Hf4PdC2 [Cmcm, #63]
functional: r²SCAN
product of resistivity and electron mean free path along the least favourable axis: 54.2 ×10⁻¹⁶ Ω m²

Ba2MgB6O12 [R-3]
functional: G0W0@r2SCAN
theoretical E_g (G0W0): 8.67 eV
observed: optical gap = 6.97 eV (single crystal, UV transmission cut-off)

Tl4SiS4 [Cc, #9], substitutional Br on the S site, 4a position (0.35, 0.35, 0.63), optimal growth conditions for forming this defect
functional: r2SCAN+rVV10 with HSE06 band edges
formation energy at the VBM for charge state +1: -0.64 eV
formation energy at the VBM for charge state -1: 2.98 eV

Sn2S3(0001) slab [R-3m, #166]
functional: r2SCAN+rVV10
electron work function: 5.2 eV
observed: Sn2S3 (Pnma): work function = 3.97 eV (single crystal, 300 K, XPS secondary electron cutoff)

CrB-type YSi, biaxially strained by +3% in the (100) plane, cell otherwise fixed
functional: TPSS
density of electronic states g(E) within roughly 0.2 eV on either side of the Fermi level: 0.562 states/eV per atom
mean magnitude of the group velocity on the Fermi surface: 4.275 10⁵ m/s

Y2UPu3N6 [C2/m, #12]
functional: r²SCAN
net magnetization: 0.0 μB/atom

IF5 [Cmc21], +3% biaxial strain in the (001) plane
functional: r2SCAN+D3(BJ)
strain energy E_s: 0.426 meV atom⁻¹
average in-plane normal stress (+ tensile, − compressive): 0.669 GPa

Ca2Ag3AlSn4 [P-4m2, #115]
functional: r²SCAN
imaginary part of the interband dielectric function at 0.5 eV: 23
imaginary part of the interband dielectric function at 0.75 eV: 16
imaginary part of the interband dielectric function at 1 eV: 16
imaginary part of the interband dielectric function at 1.25 eV: 12
imaginary part of the interband dielectric function at 1.5 eV: 19
imaginary part of the interband dielectric function at 2 eV: 18

Y(SeH)Se [Pmn21, #31]
functional: HSE06
theoretical E_g^dir: 2.78 eV
theoretical band gap including spin-orbit coupling: 2.28 eV
theoretical min. direct gap (incl. SOC): 2.63 eV

Pr2O2S [P-3m1], holes
functional: HSE06
Seebeck coefficient at 300 K and a carrier concentration of 1e+18 cm⁻³: 615 μV K⁻¹
Seebeck coefficient at 300 K and a carrier concentration of 1e+19 cm⁻³: 417 μV K⁻¹
Seebeck coefficient at 300 K and a carrier concentration of 1e+20 cm⁻³: 224 μV K⁻¹
Seebeck coefficient at 300 K and a carrier concentration of 1e+21 cm⁻³: 68 μV K⁻¹

Sr2Fe3RuSi4 [P4/nmm, #129]
functional: r²SCAN
ρ: 5.12 g/cc
decomposition energy ΔE_d (compound minus competing phases): 93 meV atom⁻¹
cohesive energy per atom: 4.62 eV per atom
density of states at the Fermi level: 0.46 per eV per atom

body-centered cubic Ta (110)/cubic RbF (100)
functional: r2SCAN+rVV10
minimum distance across the interface d_min: 2.13 Å

CaMgGe [Pnma], at 600 K
functional: r²SCAN
third-order force as a percentage of the second-order force for classical thermal displacements: 25
four-phonon percentage of the total scattering rate of heat-carrying phonons: 11
Wigner coherence term as a percentage of total κ_L: 10

anatase (TiO2), substitutional Y on the Ti site, 1 of 18 replaced
functional: r²SCAN
total magnetization of the cell: 1 Bohr magnetons
largest local spin magnetic moment μ_spin: 0.192 Bohr magnetons

AgTaO3 [R-3, #148]
functional: HSE06
theoretical E_g^dir: 4.01 eV
theoretical band gap including spin-orbit coupling: 3.91 eV
theoretical min. direct gap (incl. SOC): 3.96 eV

MgIn2SnN4 [I-42m, #121]
functional: PET-OMat-S (machine-learned potential)
lowest optical phonon frequency at Γ (imaginary shown as negative): 131.0 cm-1

Ag3TlZrS4 [P-43m, #215], biaxially strained by +1% in the (001) plane, cell otherwise fixed
functional: r²SCAN
orientationally averaged effective hole mass (harmonic average): 0.830 m₀
strain energy E_s: 1.245 meV atom⁻¹
average in-plane normal stress (+ tensile, − compressive): 0.788 GPa

TlAs2O6 [P-31m, #162], for T = 600 K
functional: r²SCAN
third-order force as a percentage of the second-order force for classical thermal displacements: 16
four-phonon percentage of the total scattering rate of heat-carrying phonons: 9
Wigner coherence term as a percentage of total κ_L: 16

SrNi2Ir [R3m, #160]
functional: r²SCAN
formation enthalpy: -0.1 eV per atom

Hf2TiS6 [P-3m1, #164], (0001) plane strained biaxially by +2%
functional: r2SCAN+D3(BJ)
remark: without LO-TO splitting
maximum zone-center phonon frequency (no LO-TO splitting): 336 cm-1

orthorhombic Si2CN4 (100)/SiO2 (100) (P41212)
functional: r2SCAN+rVV10
minimum distance across the interface d_min: 1.63 Å

FeNiAs6 [C2/m, #12]
functional: r²SCAN
formation enthalpy: -0.2 eV per atom

Y2PdCuGa4 [Amm2, #38]
functional: r²SCAN
product of resistivity and electron mean free path along the least favourable axis: 34.0 ×10⁻¹⁶ Ω m²

ZrNi5 [P6/mmm, #191]
functional: r2SCAN+SOC
MAE per unit volume: 0.15 MJ/m³
magnetic anisotropy ΔE: 0.014 meV per magnetic atom
anisotropy field B_a: 1.5 T
hardness parameter κ: 1.71
theoretical maximum energy product: 12 kJ/m³
spin part of the magnetisation: 0.25 T